Simulation summary

formula  space group  system  functional  remark  result  observed
CsTbZnSe3  Cmcm  at 600 K  r²SCAN+rVV10  -  median speed (heat carriers along the worst direction) 1.0 km/s; median lifetime (heat carriers along the worst direction) 7.7 ps  -
YIrSn  Pnma, orthorhombic  (001) face, 8.0 Å film  HSE12s  doubtful: it includes the strain energy of another functional's geometry  surface energy 1.50 J/m²  -
Yb$_2$CuGe$_4$O$_{12}$  P$\bar{1}$, triclinic  -  r²SCAN+U  -  sizes of spin moments (with spin-orbit coupling, Yb) 0.87 μB; sizes of spin moments (with spin-orbit coupling, Cu) 0.74 μB  -
TaW$_7$  P$\bar{4}$m2, tetragonal  neutral vacancy on the W sublattice ($\mathrm{V_{W}}$) (site 3 of 3), 32-atom cell, W-rich  r²SCAN  -  formation energy 4.25 eV  -
Co$_6$AgP$_4$  P$\bar{6}$m2, hexagonal  -  r²SCAN  -  mean Bader charge (Co) 0.22 e; mean Bader charge (Ag) 0.32 e; mean Bader charge (P) -0.41 e  -
Sr$_2$RuAlO$_6$  Fm$\bar{3}$m, cubic  +0.5% biaxial strain in the (001) plane  HSE12s  not the ground state; without LO-TO splitting  highest zone-center phonon 860 cm⁻¹  -
cesium hexabromotantalate(V)  F$\bar{4}$3m, cubic  -  r²SCAN+rVV10  -  electrons per atom (filled shells, Cs 5p) 6.0; band centre from the valence band top (filled shells, Cs 5p) -6.63 eV; electrons per atom (filled shells, Ta 5d) 3.4; electrons per atom (filled shells, Br 4p) 5.3; band centre from the valence band top (filled shells, Br 4p) -1.61 eV  -
D022 TaNi$_3$  I4/mmm, tetragonal  -  PET-OMat-S (machine-learned potential)  -  volume 12.3 Å³ per atom  volume = 12.26 Å³/atom (diffraction)
Ba$_2$Rh$_2$Ge  C2/c, monoclinic  -  r²SCAN  -  field gradient Vzz (Ge) 5.57 ×10²¹ V/m²; field gradient's asymmetry (Ge) 0.35; quadrupole coupling size (Ge) 26.4 MHz; highest NQR line (Ge) 4.36 MHz  -
GeSiO$_3$  P2/c, monoclinic  on the lattice of SnSiO3  r²SCAN  without LO-TO splitting  highest zone-center phonon 1165 cm⁻¹  -
ZnO2  Pa-3  interstitial H, in equilibrium with the phases into which the crystal would decompose  r²SCAN with HSE06 band edges  -  formation energy with Fermi level at valence band top (charge +1) 1.27 eV; formation energy with Fermi level at valence band top (charge 0) 1.43 eV; formation energy with Fermi level at valence band top (charge -1) 2.56 eV  -
FePd3Au2  Cmmm  -  r²SCAN with spin–orbit coupling  -  magnetic anisotropy constant 0.47 MJ/m³; magnetic anisotropy energy 0.27 meV per magnetic atom; magnetic hardness parameter 1.45; bound on the energy product 57 kJ/m³; spin magnetisation 0.53 T  -
graţianite (Bi$_2$MnS$_4$)  -  -  r²SCAN  -  bulk over shear modulus 2.45; longitudinal sound speed 2.96 km/s; transverse sound speed 1.52 km/s; mean sound speed 1.70 km/s; Debye temperature 176 K; minimum lattice thermal conductivity 0.40 W/(m K)  -
lanthanum tungsten nitride  C2/c, monoclinic  -  HSE  -  magnetic moment 0.00 μB per atom  -
KNa2Bi  Fm-3m  -  r²SCAN+rVV10  -  volume 29.8 Å³ per atom  -
TaVB$_3$  Cmcm, orthorhombic  (001) face, 7.6 Å film  HSE  -  work function 4.52 eV  -
Mo2Ru3Ni  P-6m2  (11-20) surface, 5.4 Å film  GGA-PBEsol  -  surface energy 2.99 J/m²  -
LiBaPd$_2$Ge$_2$  P$\bar{3}$m1, trigonal  -  r²SCAN  -  reflectance (450 nm) 44 %; reflectance (550 nm) 62 %; reflectance (633 nm) 53 %; reflectance (650 nm) 53 %  -
SiWCN  P3m1  -  GGA-PBEsol  -  density of states within about 0.2 eV of the Fermi level 0.641 states/eV per atom; mean Fermi velocity 2.737 10⁵ m/s; shear modulus (Hill average) 126.0 GPa; Young's modulus (Hill average) 325.8 GPa; elastic constant C11 459.6 GPa; elastic constant C12 131.6 GPa  -
HfMoP  P$\bar{6}$2m, hexagonal  -  r²SCAN  -  resistivity times mean free path along worst axis 40.6 ×10⁻¹⁶ Ω m²  -
Co$_{24}$Pt$_5$  I$\bar{4}$3m, cubic  Fe in an interstitial position ($\mathrm{Fe_{i}}$)  r²SCAN  with one Co atom pushed out of its site  volume that one added Fe atom takes up 17.5 Å³  -
K$_4$UO$_5$  P$\bar{1}$, triclinic  -  HSE  -  calculated band gap 4.05 eV  -
amorphous Ca70Ti30  -  -  r²SCAN  a learned potential made the glass; the alloy has partly unmixed  density 1.98 g/cm³  -
Ba$_2$YInS$_5$  Cmc2$_1$, orthorhombic  at 300 K  r²SCAN+rVV10  -  lattice thermal conductivity 2.2 W/(m K); isotopically pure lattice thermal conductivity 2.2 W/(m K); lattice thermal conductivity in 100 nm grains 1.6 W/(m K); lattice thermal diffusivity 1.5 mm²/s; isochoric heat capacity 1.46 MJ/(m³ K); heat capacity weighted anharmonic linewidth percent of frequency 1.7  -